First-principles data

In3Al2N4As (R3m, #160), biaxially strained by -3% in the (10-10) plane / DFT-PBEsol / lowest zone-centre optic mode frequency (negative when imaginary): 36.17 cm-1
SrLi6F8 (R-3, #148) / DFT-PBEsol / lowest zone-centre optic mode frequency (negative when imaginary): 129.6 cm-1 / mean electronic dielectric constant ε_∞: 2.088 / zero-frequency electronic refractive index (directional average): 1.445 / birefringence (n_e − n_o): -0.002
InNbF6 (Fm-3m, #225) / SevenNet-0 (machine-learned potential) / lowest zone-centre optic mode frequency (negative when imaginary): 22.93 cm-1
ordered Rb0.5K1.5NaSb (P3m1, #156) / DFT-r2SCAN / lowest zone-centre optic mode frequency (negative when imaginary): 39.18 cm-1
HfPdZn2 (P4/mmm, #123) / DFT-PBEsol / lowest zone-centre optic mode frequency (negative when imaginary): 83.07 cm-1
Y3B2 (R-3m, #166) / rVV10 / lowest zone-centre optic mode frequency (negative when imaginary): 58.26 cm-1
O3-NaCoO2, biaxially strained by +2% in the (0001) plane / DFT-PBEsol / lowest zone-centre optic mode frequency (negative when imaginary): 193.0 cm-1 / mean κ_lat (T = 300 K): 30.36 W/(m K) / lattice contribution to the thermal conductivity normal to the c axis at 300 K: 39.86 W/(m K) / phonon thermal conductivity along the c-axis at 300 K: 11.36 W/(m K) / directionally averaged lattice thermal conductivity at 300 K without isotope scattering: 30.38 W/(m K); vs measured: unstrained NaCoO2 (R-3m): thermal conductivity 37 W/(m K) (in the basal plane, 300 K)
Ga4NPAs2 (I-4, #82) / DFT-r2SCAN / lowest zone-centre optic mode frequency (negative when imaginary): 99.91 cm-1 / mean κ_lat (T = 300 K): 32.46 W/(m K) / lattice contribution to the thermal conductivity normal to the c axis at 300 K: 33.12 W/(m K) / phonon thermal conductivity along the c-axis at 300 K: 31.13 W/(m K) / directionally averaged lattice thermal conductivity at 300 K without isotope scattering: 33.35 W/(m K)
W3SiGe5 (C2, #5), +3.6% shear, axes [001] and [010] / DFT-PBEsol / lowest zone-centre optic mode frequency (negative when imaginary): 113.1 cm-1
Hf2N2S (Immm, #71) / DFT-PBEsol / lowest zone-centre optic mode frequency (negative when imaginary): 93.79 cm-1 / mean κ_lat (T = 300 K): 15.32 W/(m K) / directionally averaged lattice thermal conductivity at 300 K without isotope scattering: 15.48 W/(m K)
VMo2 (I4/mmm, #139) / PET-OMat-S (machine-learned potential) / lowest zone-centre optic mode frequency (negative when imaginary): 197.9 cm-1
1T-TaS2, uniaxial [11-20] strain of +2.4% / HSE06+D3(BJ) / lowest zone-centre optic mode frequency (negative when imaginary): 233.4 cm-1
Cs2Bi2O5 (P1, #1), uniaxial [100] strain of -2.25% / DFT-r2SCAN (remark: doubtful: this method may have relaxed the cell to another structure than the given one) / lowest zone-centre optic mode frequency (negative when imaginary): 45.33 cm-1 / mean electronic dielectric constant ε_∞: 3.614
Al3BPAsSb2 (Amm2, #38) / PET-OMAD-S (machine-learned potential) / lowest zone-centre optic mode frequency (negative when imaginary): 40.52 cm-1
Li2AlBSe4 (I-4, #82) / DFT-r2SCAN / lowest zone-centre optic mode frequency (negative when imaginary): 84.78 cm-1 / mean electronic dielectric constant ε_∞: 5.108 / zero-frequency electronic refractive index (directional average): 2.260 / birefringence (n_e − n_o): 0.049
BaLi3 (Pmmm) / DFT-PBEsol / lowest zone-centre optic mode frequency (negative when imaginary): 103.4 cm-1 / electron-phonon coupling constant λ: 0.523 / electronic mean free path at T = 300 K: 4.099 nm